First-principles data

Fe6IrGa (R-3m) | HSE12 | atomic volume: 13.2 Å3/atom
Ti4GaSn (C2/m) | r2SCAN | atomic volume: 17.2 Å3/atom
SrYb2SbBr3 (P4/mmm) | r²SCAN+rVV10 | atomic volume: 33.1 Å3/atom
Ti5SnTe3 (Cm) | PBEsol | atomic volume: 20.6 Å3/atom
Rb3NaW2O8 (P-3m1) | r²SCAN+rVV10 | atomic volume: 17.9 Å3/atom
Ba2PdGa3 (Pmm2) | r2SCAN | atomic volume: 28.0 Å3/atom
Ba2P7Br (P21/m) | r²SCAN+rVV10 | atomic volume: 25.6 Å3/atom
Zr3TaGe2 (P-3m1) | SG4 | atomic volume: 18.4 Å3/atom
MgRh2Al (Fm-3m) | HSE06 | atomic volume: 13.7 Å3/atom
HfRuRhGa (F-43m), +4.5% isotropic strain within the (001) plane | rev-vdW-DF2 | atomic volume: 16.0 Å3/atom
Cs2In2Al (Immm) | r²SCAN+rVV10 | atomic volume: 37.2 Å3/atom
Cu2SnBi (P-6m2) | PBEsol | atomic volume: 19.7 Å3/atom
CsNaMg2Bi2 (P4mm) | r²SCAN+rVV10 | atomic volume: 35.5 Å3/atom
LiInWF6 (C2/c) | r²SCAN+U | atomic volume: 16.4 Å3/atom
DyBi2O4Cl (P4/mmm) | r²SCANh | atomic volume: 16.6 Å3/atom [experimental value: volume = 16.52 Å³/atom (diffraction)]
NaCe3GeS7 (P63) | r2SCAN | atomic volume: 22.7 Å3/atom
NbRh (P4/mmm) | LDA | atomic volume: 15.0 Å3/atom [experimental value: volume = 15.38 Å³/atom (diffraction)]
SrO2 (Pnma), +1.6% isotropic strain within the (001) plane | PET-OMat-S (machine-learned potential) | atomic volume: 17.9 Å3/atom [experimental value: unstrained SrO2 (I4/mmm): volume = 13.76 Å³/atom (diffraction)]
beta-PbO (Pbcm), +1.2% isotropic strain within the (100) plane | rev-vdW-DF2 | atomic volume: 20.0 Å3/atom [experimental value: unstrained PbO (Pbcm): volume = 19.30 Å³/atom (diffraction)]
La2Ag5Zn5 (Pmmm) | r2SCAN | atomic volume: 19.5 Å3/atom
La2Zn (Pnma) | r2SCAN | atomic volume: 29.5 Å3/atom
C14H19BO4 (P21) | r²SCAN+rVV10 | atomic volume: 8.8 Å3/atom
Ag2Sn3Te4 (C2/m) | r²SCAN+rVV10 | atomic volume: 28.9 Å3/atom
NaRuO2F2 (P21/c) | r2SCAN | atomic volume: 12.3 Å3/atom
CdSr2RhO5 (Immm) | LDA | atomic volume: 13.6 Å3/atom
Ag10Te4SeS (C2), 4.5 GPa | PBEsol | atomic volume: 21.8 Å3/atom
B2S3 (R-3) | optB86b-vdW | atomic volume: 17.8 Å3/atom [experimental value: B2S3 (P21/c): volume = 20.04 Å³/atom (diffraction)]
Cs2ReCl5F (I4mm) | r²SCAN+rVV10 | atomic volume: 28.4 Å3/atom
Zr3AsTe3 (P63/m) | r2SCAN | atomic volume: 29.2 Å3/atom
ErSi2 (I41/amd) | PBEsol | atomic volume: 18.1 Å3/atom
K2ThTe3O12 (Pnma) | r2SCAN | atomic volume: 14.7 Å3/atom [experimental value: volume = 14.57 Å³/atom (293 K, diffraction)]
Ca9Ge2S8 (P21/m) | r2SCAN | atomic volume: 23.3 Å3/atom